Simulation summary

We ran HSE06 on PbZn3S2Se2 in Pm and found that its volume is 24.8 Å³/atom. We ran r²SCAN+rVV10 on KC6O3NH2Cl2 in P-1 and found that its volume is 13.6 Å³/atom. Experiment gives NH6PO4 (P212121) a volume of 8.85 Å³/atom (diffraction). When NH6PO4 in I-42d is calculated with r²SCAN+rVV10, the volume is 8.4 Å³/atom. We ran PET-OMat-S (machine-learned potential) on Cs2TiF4Cl2 in C2/m (at 1 GPa) and found that its volume is 23.5 Å³/atom. When FrPd2S3 in R-3m is calculated with r²SCAN+rVV10, the volume is 25.4 Å³/atom. When Ti5WMn4 in P4/mmm is calculated with PBEsol, the volume is 13.3 Å³/atom. We ran r²SCAN+rVV10 on Mg3O2S in C2/m and found that its volume is 14.1 Å³/atom. Measurements on unstrained SiC (R3m) find a volume of 10.34 Å³/atom (diffraction). When 4H-SiC (+1.6% uniaxial strain along [11-20]) is calculated with PBEsol, the volume is 10.4 Å³/atom. We ran r2SCAN on TlNbF6 in Fm-3m and found that its volume is 26.1 Å³/atom. Experimentally, ReO3 (Pm-3m) has a volume of 13.02 Å³/atom (diffraction). We ran rev-vdW-DF2 on cubic ReO3 and found that its volume is 13.2 Å³/atom. We ran SevenNet-l3i5 (machine-learned potential) on Si5C3 in I-42m (+3% uniaxial strain along [001]) and found that its volume is 12.8 Å³/atom. When LiCeOS in P4/nmm is calculated with r2SCAN, the volume is 17.2 Å³/atom. In the lab, BaAg2SnS4 (I222) shows a volume of 24.78 Å³/atom (diffraction). We ran PBE on BaAg2SnS4 in I222 and found that its volume is 26.1 Å³/atom. We ran r²SCAN+rVV10 on ZrS2Br2 in P-1 and found that its volume is 26.3 Å³/atom. We ran r²SCAN+U on Ra2CuAmO6 in I4/mmm and found that its volume is 15.2 Å³/atom. When ordered Si0.5Ge0.25Sn0.25 in Pmm2 (+3% biaxial strain in the (001) plane) is calculated with PBEsol, the volume is 24.7 Å³/atom. We ran MACE-MPA-0 (machine-learned potential) on Mo2In2C in P63/mmc (+1% biaxial strain in the (0001) plane) and found that its volume is 16.7 Å³/atom. When KUS3 in Pnma is calculated with HSEsol, the volume is 26.2 Å³/atom. We ran rev-vdW-DF2 on Au2GeSe3 in Cmc21 (-0.75% biaxial strain in the (100) plane) and found that its volume is 25.5 Å³/atom. When Mg3Cu3Ga8 in Immm is calculated with r2SCAN, the volume is 16.3 Å³/atom. We ran r²SCAN+rVV10 on In3Sn2Mo2S4 in R-3m and found that its volume is 21.8 Å³/atom. We ran PBEsol+D3 on Cu2I4BrCl in Pm and found that its volume is 28.6 Å³/atom. We ran r2SCAN on SrRu2Sb2 in I4/mmm and found that its volume is 22.7 Å³/atom. We ran r²SCAN+rVV10 on C6H8Cl2F3N3 in Cmcm and found that its volume is 10.3 Å³/atom. When MgZn4SSe4 in R3m is calculated with PET-OMat-S (machine-learned potential), the volume is 23.6 Å³/atom. When Sr3Mn2O6 in R-3c is calculated with r²SCAN+U, the volume is 13.3 Å³/atom. Experiment gives Cu2Se (F-43m) a volume of 16.60 Å³/atom (diffraction). When Cu2Se in Pn-3m is calculated with WC, the volume is 22.5 Å³/atom. We ran PBEsol on Hf4TaN4H in I4/m and found that its volume is 11.1 Å³/atom. Experimentally, unstrained Ta (Im-3m) has a volume of 18.06 Å³/atom (diffraction). We ran MS-PBEl on α-Ta (+1.2% uniaxial strain along [111]) and found that its volume is 17.8 Å³/atom. Experimentally, C4H6NiO6 (P21/c) has a volume of 9.56 Å³/atom (298 K, diffraction). We ran r²SCAN+U+rVV10 on C4H6NiO6 in P21/c and found that its volume is 8.6 Å³/atom. When Ca6Ni2Au in Immm is calculated with r2SCAN, the volume is 27.4 Å³/atom. When Hf2Se3 in Cc is calculated with r2SCAN, the volume is 22.5 Å³/atom.